DFT results

PBEsol gives L12 HfPt<sub>3</sub> a V/N of 15.8 Å^3/atom. In experiments on HfPt3 (P63/mmc), the volume is 15.83 Å³/atom (diffraction).
r2SCAN gives intermetallic TaWCr<sub>2</sub> (Fm-3m, no. 225) an absorption cross section per unit volume of a small sphere in water from 400 to 700 nm of 8.4 μm²/μm³ and an absorption cross section per unit volume of a small sphere in water from 700 to 1350 nm of 4.8 μm²/μm³.
r2SCAN gives RbK2RuO4 (I-4) an average electron effective mass of 6.30 m_0.
r²SCAN + SOC gives p-type carriers in stannite Ag<sub>2</sub>ZnSnS<sub>4</sub> (remark: The undoped crystal's own electrons and holes change the coefficient by 10 μV/K or more up to 10¹⁸ per cm³ at 600 K and up to 10¹⁹ at 900 K, and the second set's often at heavier doping and lower temperature too. Those values, of which some even have their sign reversed, hang on the gap, and on giving electrons and holes the same relaxation time. r2SCAN usually makes a gap too narrow. HSE06 gives these bands a gap of 1.34 eV) a max. power factor/τ (T = 300 K) of 11 ×10¹⁰ W/(m K² s), a max. power factor/τ (T = 600 K) of 33 ×10¹⁰ W/(m K² s) and a max. power factor/τ (T = 900 K) of 51 ×10¹⁰ W/(m K² s).
r²SCAN+rVV10 predicts that strontium bismuth oxide (SrBi<sub>5</sub>O<sub>9</sub>) (P1, no. 1) has a modulus of rigidity (G) of 23.1 GPa, a modulus of elasticity of 60.9 GPa, a Poisson coefficient of 0.32, a density ρ of 8.33 g/cc, a bulk modulus of 52.4 GPa and a universal elastic anisotropy (A<sub>U</sub>) of 0.66.
r2SCAN predicts that B₄CrLa (No. 55) has a ρλ figure of merit along the worst transport axis of 269 ×10⁻¹⁶ Ω m².
PBEsol gives Au<sub>2</sub>CuSbSe<sub>4</sub> (I-42m, no. 121) a C<sub>33</sub> of 76.92 GPa, a C<sub>44</sub> of 19.26 GPa, a maximum phonon frequency at Γ (simulation cell) of 198.1 1/cm, a ν<sub>H</sub> of 0.418, an aggregate compressional wave velocity V<sub>P</sub> of 3.345 km s⁻¹ and a S-wave velocity of the polycrystalline material of 1.257 km s⁻¹.
HSE06 predicts that gallium molybdenum sulfide (GaMo<sub>3</sub>S<sub>6</sub>) (Imm2, no. 44) has a calculated E<sub>g</sub> of 1.71 eV.
r²SCAN+rVV10 predicts that barium lead tin sulfide (BaPb<sub>2</sub>SnS<sub>4</sub>) (Imma, no. 74) has an electron occupation of the 5p subshell per barium atom of 6.0, a barycentre of the filled part of the Ba 5p band referenced to the valence band edge E<sub>v</sub> of -12.77 eV, an electron occupation of the 6s subshell per lead atom of 2.0, a barycentre of the filled part of the Pb 6s band referenced to the valence band edge E<sub>v</sub> of -7.52 eV, an electron occupation of the 6p subshell per lead atom of 1.5 and an electron occupation of the 5s subshell per tin atom of 1.9.
r2SCAN gives bismuth molybdenum oxide (Bi<sub>14</sub>MoO<sub>24</sub>) (I4/m, no. 87) a zz component of the Mo electric-field-gradient tensor in its principal axis system of 57.4 ×10²¹ V/m², a molybdenum electric field gradient (EFG) asymmetry parameter of 0.00, an absolute value of the nuclear quadrupole coupling constant of molybdenum of 30.5 MHz and a max. NQR freq. (Mo) of 9.16 MHz.
r2SCAN predicts that intermetallic TiNbNi (Fmmm, no. 69) has an intensity reflection coefficient at 450 nm of 56 %, an intensity reflection coefficient at 550 nm of 61 %, an intensity reflection coefficient at 633 nm of 65 % and an intensity reflection coefficient at 650 nm of 66 %.
r2SCAN gives intermetallic Ta<sub>4</sub>CoRh (P4/mcc, no. 124) an ε′(633 nm) of -3.7 and an Im(ε) at 633 nm of 28.